Calculations on V7Rh in I4/mmm with r²SCAN yield a nearest-neighbour spacing d(V–V) of 2.53 Å and a minimum V–Rh interatomic distance of 2.59 Å.
Calculations on NbMo2Se4Te2 in Cm with r²SCAN+D3(BJ) yield a DOS near EF (about ±0.2 eV) of 0.500 states/eV per atom.
Calculations on LaP2 in Cc with r²SCAN yield a static relative permittivity of 22.4.
With r²SCAN+rVV10, we obtain for BeCdSn2As4 in I-42m a B/G ratio of 1.83, a speed of longitudinal sound waves of 4.49 km s⁻¹, a transverse sound velocity of 2.52 km s⁻¹, an average acoustic velocity of 2.81 km s⁻¹, a T_Debye of 287 K and a lower limit of lattice thermal conductivity of 0.63 W m-1 K-1.
Calculations on CoPtF6 in P-31c with r²SCAN+U yield a me* of 2.80 mₑ.
With r²SCAN, we obtain for the (001) face of CsVO2(SeO3) in P2_1 (top layer O, then Se and Cs) an occupied surface-state energy relative to the VBM of 0.25 eV and a half the trace of the surface stress tensor (tensile positive) of -0.2 N/m.
With r²SCAN, we obtain for NaCa2RuO6 in P2_1/c a formation energy per atom of -2.00 eV per atom.
With r²SCAN, we obtain for Sc5Ga3Al in P6_3/mcm a volume of 19.7 Å³ per atom.
With r²SCAN+SOC, we obtain for FrCu3S2 in P-3m1 a formation energy per atom of -0.61 eV per atom.
With r²SCAN, we obtain for YAuO2 in R-3m a minimum Au–O interatomic distance of 2.02 Å and a minimum Y–O interatomic distance of 2.28 Å.
With r²SCAN, we obtain for TiCuAl2 in P4/mmm a lightness (L*) of 79, a CIELAB a* (+ red, − green) of 0.00, a b* of -1 and a C*ab of 2.
With LDA, we obtain for ZnSiN2 in P3m1 (remark: doubtful: it includes the strain energy of another functional's geometry) a formation energy per atom of -0.96 eV per atom.
Calculations on BaTa4O6 in P4/mmm with r²SCAN yield a DOS at the Fermi level of 0.17 per eV per atom.
In experiments on GaAl2N3 (alloy, P63mc), the band gap is 4.87 eV (film, optical transmittance and reflectance). Calculations on a neutral Ga-on-N antisite defect (next to 2 Al and 2 Ga) in GaAl2N3 in I-4m2 (54-atom cell) with HSE yield a calculated width of the largest electronic gap close to EF of 1.661 eV, a calculated energy of the lowest unoccupied state relative to the highest occupied state of 0.000 eV, a net spin magnetisation per cell of 2 Bohr magnetons and a maximum local spin moment of 0.347 Bohr magnetons.
As measured, ScPt3 (Pm-3m) has a volume of 15.45 Å³/atom (diffraction). With r²SCAN, we obtain for L12 ScPt3 in Pm-3m a volume of 15.7 Å³ per atom.
Calculations on Y3PdPt2 in Cmmm with r²SCAN yield a minimum Y–Pt interatomic distance of 2.99 Å and a minimum Y–Pd interatomic distance of 3.02 Å.